{"formula": "GaBiO3", "sg": "Cmc21", "case": "ISPIN = 1", "xc": "hybrid DFT (HSE06)", "calculated band gap [eV]": 4.16}
{"formula": "α-germanium monotelluride", "sg": "R3m", "case": "(0001)-plane biaxial strain: +0.75%", "observed": "unstrained GeTe (R3m): optical gap 0.5 eV", "xc": "DFT (LDA)", "calculated band gap [eV]": 0.59}
{"formula": "LuLiCs2Cl6", "sg": "Fm-3m", "xc": "hybrid DFT (HSE06)", "calculated band gap [eV]": 6.72}
{"formula": "WSnO5", "sg": "Amm2", "case": "(010)-plane biaxial strain: +2%", "xc": "DFT (r2SCAN)", "calculated band gap [eV]": 0.24}
{"formula": "alpha-MgH2", "sg": "P42/mnm", "xc": "hybrid DFT (HSE06)", "calculated band gap [eV]": 4.84}
{"formula": "rock-salt scandium mononitride", "case": "(001)-oriented surface, t_film = 13.5 Å", "observed": "bulk ScN (rock salt, Fm-3m): band gap 1.2 eV (ARPES)", "xc": "DFT (LDA)", "calculated band gap [eV]": 0.00}
{"formula": "TlYb2", "sg": "Pnma", "xc": "DFT (r2SCAN)", "calculated band gap [eV]": 0.00}
{"formula": "Rh3Ag", "sg": "Pm-3m", "xc": "DFT (PBEsol)", "calculated band gap [eV]": 0.00}